Calculated properties

We ran r2SCAN on Y3MnAlS7 (yttrium manganese aluminum sulfide) in P63, No. 173 (at 300 K) and found that its median free path (heat carriers) is 36 nm, its median speed (heat carriers) is 2.8 km/s and its median lifetime (heat carriers) is 10 ps. We ran rev-vdW-DF2 on α-Ti in P63/mmc, No. 194 and found that its volume is 16.9 Å³/atom. In the lab, it shows a volume of 17.66 Å³/atom (diffraction).